| formula | space group | case | functional | result | experimental value |
|---|---|---|---|---|---|
| YGa2 intermetallic | P6/mmm, No. 191 | -2.25% biaxial strain in the (11-20) plane | PBEsol | lowest optical phonon at the zone centre (negative if imaginary) 41.95 cm⁻¹ | - |
| tetragonal rubidium hexabromotellurate | - | - | r²SCAN+rVV10 | energy of formation -1.19 eV per atom | - |
| KLiMgTe2 (potassium lithium magnesium telluride) | I-4m2, No. 119 | - | HSEsol | calculated least direct gap 3.16 eV; density 3.58 g/cm³; energy above competing phases -19 meV/atom | - |
| MgSnP (magnesium tin phosphide) | P4/nmm, No. 129 | - | MACE-MPA-0 (machine-learned potential) | elastic constant C44 15.77 GPa; Poisson's ratio (Hill average) 0.320; longitudinal speed of sound in a polycrystal 4.588 km/s; transverse speed of sound in a polycrystal 2.361 km/s; elastic Debye temperature 277.4 K | - |
| ReO2 | C2/c | - | r²SCAN | volume 11.0 Å³ per atom | ReO2 (Pbcn): volume 10.41 Å³/atom (diffraction) |
| scheelite SrWO4 | I41/a | - | PET-OMAD-S (machine-learned potential) | bulk modulus 70 GPa | bulk modulus 63 GPa (scheelite, powder, ADXRD in diamond-anvil cell) |
| Cs1 Li1 N6 | P21/c, No. 14 | - | r²SCAN+rVV10 | volume 17.7 Å³ per atom | - |
| Cr5O8 | P-1 | - | r²SCAN | density 5.11 g/cm³ | - |
| H3 I1 Sr2 | P-3m1, No. 164 | - | r²SCAN | volume 19.9 Å³ per atom | - |
| sodium carbonate (Na2CO3) | Cc, No. 9 | - | PBE0 | calculated band gap 6.82 eV | - |
| strontium orthotitanate (Sr2TiO4) | Pnma, No. 62 | - | r²SCANh | energy of formation -3.33 eV per atom | Sr2TiO4 (tetragonal, I4/mmm): formation enthalpy -2287.8 kJ/mol, or -3.3874 eV/atom (298 K) |
| sodium bifluoride (NaHF2) | R-3m, No. 166 | - | GW (G0W0 from PBEsol) | calculated smallest direct gap 11.59 eV | - |